According to r2SCAN, SrNb$_{6}$O$_{16}$ [Amm2, #38] has a spontaneous electric polarisation (P$_{s}$) of 19.4 μC cm⁻², an upper bound on the polarization switching barrier of 39.1 meV atom⁻¹, an upper bound to the double-well depth of the polar distortion of 22.5 meV atom⁻¹, an intrinsic coercive field E$_{c}$ (upper bound) of 60.0 MV/cm and an E$_{nonpolar}$ − E$_{polar}$ of 27.9 meV atom⁻¹.

At the r²SCAN with HSE06's shift level, amorphous 89SiO2–11TiO2 (mol%) (remark: a learned potential made the glass) shows a calculated Tauc gap energy E$_{T}$ of 5.288 eV and a n (λ = 633 nm) of 1.539.

At the HISS+SOC level, TiPtGe [P2$_{1}$/m, #11] shows a density of states within about 0.2 eV of the Fermi energy of 0.341 states/eV per atom.

According to r²SCAN + spin-orbit coupling, marcasite-type OsAs$_{2}$ (remark: The undoped crystal's own electrons and holes change the coefficient by 10 μV/K or more up to 10¹⁸ per cm³ at 600 K and up to 10¹⁹ at 900 K, and the second set's often at heavier doping and lower temperature too. Those values, of which some even have their sign reversed, hang on the gap, and on giving electrons and holes the same relaxation time. r2SCAN usually makes a gap too narrow. HSE06 gives these bands a gap of 1.20 eV) has a ratio of electrical conductivity to relaxation time at 600 K without doping of 0.010 ×10¹⁸ per Ω m s and a ratio of electrical conductivity to relaxation time at 900 K without doping of 0.23 ×10¹⁸ per Ω m s.

According to r2SCAN, Sc$_{8}$Ni$_{3}$ [C2/m, #12] has an atomic volume of 19 A^3/atom.

According to r²SCAN+rVV10, KScGe$_{2}$Cl$_{8}$ [P$\bar{1}$, #2] has an atomic volume of 27 A^3/atom.

According to r2SCAN, chalcopyrite MgGeAs$_{2}$ has a shear modulus of elasticity of 29.3 GPa, an E of 75.6 GPa, a Poisson ratio of 0.29, a theoretical density of 4.15 g cm⁻³, a bulk modulus (K) of 59.3 GPa and a universal anisotropy of 0.84.

When HgSe (F-43m) is measured, the shear modulus is 14.8 GPa (isotropic average of measured elastic constants). At the PBEsol level, wurtzite HgSe shows a G$_{VRH}$ of 13.83 GPa, a Young's modulus (Voigt–Reuss–Hill average) of 38.03 GPa, a second-order elastic constant C$_{11}$ of 70.70 GPa, a second-order elastic constant C$_{12}$ of 45.26 GPa, a second-order elastic constant C$_{13}$ of 36.18 GPa and a second-order elastic constant C$_{33}$ of 81.53 GPa.

At the r2SCAN level, Ti$_{2}$NbZn$_{3}$ [P4/mmm, #123] shows an electric field gradient V$_{zz}$ at Ti of 1.76 ×10²¹ V/m², a η of the EFG at Ti of 0.00, a magnitude of C$_{Q}$(Ti) of 10.5 MHz, a Ti NQR frequency ν$_{NQR}$ (highest line) of 2.25 MHz, an electric field gradient V$_{zz}$ at Nb of 7.17 ×10²¹ V/m² and a η of the EFG at Nb of 0.00.

According to r2SCAN, V$_{4}$Cr [R$\bar{3}$m, #166] has an electric field gradient V$_{zz}$ at Cr of -0.01 ×10²¹ V/m².

According to r2SCAN, Sc$_{3}$MgC$_{4}$ [Immm, #71] has a theoretical density of 3.55 g cm⁻³, a ΔE vs. competing phases of 30 meV atom⁻¹, a cohesive energy (E$_{coh}$) of 5.99 eV per atom and a total density of states (TDOS) at E$_{F}$ of 0.24 per eV per atom.

According to BLYP, HfNbSn [I4/mmm, #139] has a density of states within about 0.2 eV of the Fermi energy of 0.588 states/eV per atom.